the vanadium oxide V4O9 (Pnma, no. 62) (uniaxial strain ∥ [010]: +0.5%) was studied in HSE06 (remark: doubtful: the cell isn't fully relaxed), where its calculated VBM–CBM gap equals 0.0 eV.
the Ti-Ir-Pt compound Ti3Ir2Pt (P4/mmm, no. 123) ((001) plane strained biaxially by +1.2%) was studied in HSE06, where its calculated VBM–CBM gap equals 0.0 eV.
Cu2ZnSnS4 (Ama2) (+0.8% uniaxial strain along [100]) was studied in PET-OMat-S (machine-learned potential), where its cell volume per atom equals 21 Å^3/atom. Experimentally, unstrained Cu2ZnSnS4 (I-4) has a volume of 20.02 Å³/atom (293 K, diffraction).
Au2BaGeSe4 (I222, no. 23) was studied in r2SCAN+rVV10, where its E_form equals -0.8 eV/atom.